Compound, Space group, System, Theory, Remark, Result, experiment
HfNbP (hafnium niobium phosphide), "P-62m, No. 189", -, DFT (r2SCAN), -, density of states within about 0.2 eV of the Fermi energy 0.930 states/eV per atom, -
ZnInGaTe2Se2, "P1, No. 1", -, HSE06 + spin-orbit coupling, -, electrical conductivity per relaxation time σ/τ of the undoped material at 900 K 8.2e-05 ×10¹⁸ per Ω m s, -
Zr2Ni on ZnS(110), -, -, DFT (r2SCAN), -, interface energy -0.57 J/m², -
Mg3TeSe2, Cmc21, -, DD-r²SCANH with spin-orbit coupling, -, calculated band-gap energy 4.1 eV, -
Co-Ni-Zn compound CoNi2Zn, "Fm-3m, No. 225", -, DFT (r2SCAN), -, atomic volume 11 Å^3/atom, -
Pd-Au-In compound PdAuIn2, "P4/mmm, No. 123", at a pressure of 15 GPa, hybrid DFT (HSE06), -, lowest zone-center optical phonon frequency (negative if imaginary) 80.64 1/cm, -
SiTe, "Cmc2_1, No. 36", evaluated at temperature T = 600 K, r²SCAN+rVV10, -, cubic anharmonic force as a percentage of the harmonic force at classical thermal displacements 23; 100 × τ_4ph⁻¹/τ_total⁻¹ for heat-carrying modes 18; coherences' conductivity κC as a percentage of total lattice thermal conductivity 1, -
BaPtZn2P (barium platinum zinc phosphide), "I4mm, No. 107", -, DFT (r2SCAN), -, calculated fundamental gap including spin–orbit effects 0.00 eV, -
Y3C2 (yttrium carbide), "C2/m, No. 12", (20-1) surface plane, DFT (r2SCAN), -, E_surf 1.1 J/m², -
Y2Se3, C2/c, -, r²SCAN+rVV10, -, average QTAIM charge of Y 1.96 e; average QTAIM charge of Se -1.31 e, -
Sc-Ni-In compound Sc2Ni2In, -, "film, in (100) orientation,, film thickness ~7 Å, plane indexed on the ordered lattice, Cu replacing the outermost Ni atoms", vdW-DF2, -, density of states within about 0.2 eV of the Fermi energy 0.736 states/eV per atom, -
Hg4Be3Se2Te5, R3m, -, PET-OMat-S (machine-learned potential), without LO-TO splitting, maximum zone-center phonon frequency (no LO-TO splitting) 506 1/cm, -
VPd3, Pm-3m, "+2.25% uniaxial strain along [111], other dimensions held", DFT-PBEsol, not the ground state, lowest zone-center optical phonon frequency (negative if imaginary) 128.4 1/cm, -
LuSc3C2Cl4, "Pm, No. 6", -, LAK, doubtful: it includes the strain energy of another functional's geometry, ΔEf -1.8 eV per atom, -
Ag2InGaO4 (silver indium gallium oxide), "P-3m1, No. 164", Sn(In), DD-RSH-CAM, -, (+1/0) level relative to the valence band maximum 2.37 eV; (+1/0) level's depth below the conduction band minimum 0.05 eV, -
KBrCl2, "R-3m, No. 166", -, DFT (r2SCAN), without LO-TO splitting, maximum zone-center phonon frequency (no LO-TO splitting) 275 1/cm, -
"junction between CdTe and CdMgTe (75% Cd), strained to CdTe (001)", -, -, HSE06 + spin-orbit coupling, -, conduction band offset ΔEc (positive if lower in CdTe) 0.225 eV; valence band offset ΔEv (positive if lower in Cd0.75Mg0.25Te) 0.152 eV; calculated energy gap of CdTe 1.27 eV; calculated energy gap of Cd0.75Mg0.25Te 1.64 eV, -
"junction between GaAsSb (56.25% Sb) and InAlAs (31.25% In), strained to In0.27Ga0.73As (001)", -, -, HSE06 + spin-orbit coupling, -, conduction band offset ΔEc (positive if lower in GaAs0.4375Sb0.5625) 0.207 eV; valence band offset ΔEv (positive if lower in In0.3125Al0.6875As) 0.931 eV; calculated energy gap of GaAs0.4375Sb0.5625 0.761 eV; calculated energy gap of In0.3125Al0.6875As 1.90 eV, -
V-Fe-Pd compound VFePd4, "Pmmm, No. 47", -, DFT (r2SCAN), -, V local moment -1.48 Bohr magnetons; Fe local moment 3.42 Bohr magnetons, -
Bi2Se2S, R3m, -, HSE06 + spin-orbit coupling, -, thermoelectric power of the undoped crystal parallel to the a axis at room temperature -323 μV/K; thermoelectric power of the undoped crystal parallel to the a axis at 600 K -202 μV/K; thermoelectric power of the undoped crystal parallel to the a axis at 900 K -149 μV/K; undoped c-axis Seebeck coefficient at 600 K 110 μV/K; undoped c-axis Seebeck coefficient at 900 K 234 μV/K, -
W-Cr-Ir compound W2CrIr9, "P4/mmm, No. 123", -, DFT (r2SCAN), -, tungsten 5d density of states at the Fermi energy per eV per tungsten atom 0.35; chromium 3d density of states at the Fermi energy per eV per chromium atom 1.04; iridium 5d density of states at the Fermi energy per eV per iridium atom 0.43, -
MgZn2WN4 (magnesium zinc tungsten nitride), "I-42m, No. 121", electron transport, r²SCAN + spin-orbit coupling, -, (PF/τ)_max (300 K) 4.5 ×10¹⁰ W/(m K² s); (PF/τ)_max (600 K) 16 ×10¹⁰ W/(m K² s); (PF/τ)_max (900 K) 31 ×10¹⁰ W/(m K² s), -
1L-GaTe/Ir(111) interface, -, -, r²SCAN+rVV10 with HSE06 band edges, "this method failed a lab check: a barrier's change between two contacts, against spectra", n-type barrier height 0.818 eV; p-type barrier height 1.304 eV, -
1T-PdSe2, "P-3m1, No. 164", +1.2% [0001] uniaxial strain, hybrid DFT (HSE06), -, calculated band-gap energy 0.0 eV, "unstrained PdSe2 (layered pentagonal, Pbca): band gap 0.5 eV (optical transmission and reflection)"